First-principles data

Calculations on LiBa2CuAs2 (P-6m2) with r2SCAN+rVV10 yield a ΔE$_f$ of -1.03 eV per atom. Calculations on Mn$_2$Zr (R$\bar{3}$m) with r²SCAN yield a volume-specific absorption cross-section σ$_{abs}$/V of a small sphere in H₂O (400–700 nm) of 14 μm²/μm³ and a volume-specific absorption cross-section σ$_{abs}$/V of a small sphere in H₂O (700–1350 nm) of 4.8 μm²/μm³. Calculations on K2O2 (Cmce) with GGA-PBEsol yield a unit cell dimension a of 6.657 Å, a b-axis lattice constant of 6.909 Å and a length of lattice vector c of 6.427 Å. Experiment gives it a = 6.736, b = 7.001, c = 6.479 Å (diffraction, on the paper's own axes). With HSE06, we obtain for the tetragonal AgInS$_2$(110)/tetragonal AlGaAs$_2$(100) [zincblende (110)] interface (remark: not checked against measurements) a valence band lineup (AgInS$_2$ measured from AlGaAs$_2$) of -0.84 eV and a conduction band lineup (AgInS$_2$ measured from AlGaAs$_2$) of -1.15 eV. Calculations on Rh$_2$MgSi (Fm$\bar{3}$m) with r²SCAN yield a crystal density of 8.14 g/cc, an energy relative to competing phases of -6 meV per atom, a cohesive energy (E$_{coh}$) of 5.11 eV per atom and a DOS at the Fermi level of 0.24 per eV per atom. Calculations on Na$_8$SF$_6$ (R$\bar{3}$) with B3LYP+SOC yield a computed direct band gap of 4.310 eV. With r2SCAN+rVV10, we obtain for Pt$_2$AgSe$_3$ (P$\bar{3}$m1) a shear modulus of 26 GPa and a Young modulus of 69 GPa. With HSE06+D3, we obtain for InRbS$_2$ (C2/c) a computed E$_g$ of 3.38 eV. With r²SCAN, we obtain for RhLa$_2$Ca (R$\bar{3}$m) a hyperbolic bandwidth of 0.00 eV and an average imaginary part of the interband relative permittivity (800–2500 nm) of 32. Calculations on electrons in the conduction band of MgY$_4$Se$_7$ (Cm) with r2SCAN + SOC (remark: The undoped crystal's own electrons and holes change the coefficient by 10 μV/K or more up to 10¹⁸ per cm³ at 900 K, and the second set's often at heavier doping and lower temperature too. Those values hang on the gap, and on giving electrons and holes the same relaxation time. r2SCAN usually makes a gap too narrow. HSE06 gives these bands a gap of 1.31 eV) yield a (S²σ/τ)_max at T = 300 K of 4.6 ×10¹⁰ W/(m K² s), a (S²σ/τ)_max at T = 600 K of 10 ×10¹⁰ W/(m K² s) and a (S²σ/τ)_max at T = 900 K of 15 ×10¹⁰ W/(m K² s). Calculations on Ni$_6$Nb$_5$Ta$_2$ (R$\bar{3}$m) with r²SCAN yield a ρλ figure of merit along the worst transport axis of 15.5 ×10⁻¹⁶ Ω m². With r²SCAN, we obtain for Sc2Ir5SiB2 (P4/mbm) a bulk modulus B of 265 GPa. Calculations on a neutral O vacancy (site 3 of 4) in YBa$_2$B$_2$O$_6$Cl (P2$_1$/m) (cell size N$_{atoms}$ = 48) with evGW@r2SCAN (remark: doubtful) yield a computed largest E$_g$ near the Fermi energy of 4.412 eV. Calculations on Li on the Ca site in cubic antiperovskite SnCa$_3$O (in the growth regime where the defect forms most readily) with r2SCAN with HSE06 band edges yield a defect formation energy at the valence band maximum (q = 0) of 0.26 eV and a defect formation energy at the valence band maximum (q = -1) of 0.26 eV. Calculations on Pu$_2$CrRb$_3$Se$_6$ (C2/m) with r2SCAN+rVV10 yield a μ$_{0M}$ of 0.43 T. Calculations on Nb$_5$EuK$_2$O$_{15}$ (Pbam) with r²SCAN yield a shear modulus of 89.0 GPa, a Young modulus of 225 GPa, a Poisson's ratio of 0.27, a crystal density of 5.02 g/cc, an incompressibility K of 159 GPa and a universal anisotropy index (5G_V/G$_R$ + K$_V$/K$_R$ − 6) of 0.28.